Simulation summary

Formula & Symmetry & System & Functional & Remark & Result & measured \\
\hline
Ti$_{2}$BiNaO$_{6}$ & C2/c & - & DFT (PBEsol) & - & lowest optical phonon at the zone centre (negative if imaginary) 31.92 cm⁻¹; mean electronic relative permittivity 4.462; long-wavelength refractive index (mean over directions) 2.112 & Ti2BiNaO6 (alloy, R3c): refractive index 2.321 (film, transmission fringes) \\
TbBi & Fm-3m & - & r²SCAN+rVV10 & - & elastic constant (C11) 153 GPa; elastic constant (C12) 16.0 GPa; elastic constant (C44) 25.2 GPa & - \\
itsiite (CaBa$_{2}$Si$_{4}$B$_{2}$O$_{14}$) & - & evaluated at temperature T = 300 K & r2SCAN meta-GGA & - & median speed (heat carriers) 2.5 km/s & - \\
NaTl2PuCl6 & P21/c & - & r²SCAN+U & - & energy above hull 23 meV/atom; density 4.95 g/cm³ & - \\
Th3P4-type La$_{3}$Se$_{4}$ & - & - & optB88-vdW & - & density of states within about 0.4 eV of the Fermi level 0.633 states/eV per atom & - \\
TaRu(101) [P4/mmm] on a GeSb$_{2}$Te$_{4}$(0001) [R$\bar{3}$m] substrate & - & - & r²SCAN+rVV10 & this method failed a lab check: work of separation & work of separation 2.00 J/m² & - \\
NiNbTi$_{4}$ & P4/mmm & - & r2SCAN meta-GGA & - & states at the Fermi level 1.09 per eV per atom & - \\
OsScB$_{2}$ & Pnma & - & r2SCAN meta-GGA & - & calculated band gap with spin-orbit coupling 0.00 eV & band gap 0 eV (B2LuRu type, a metal, no gap) \\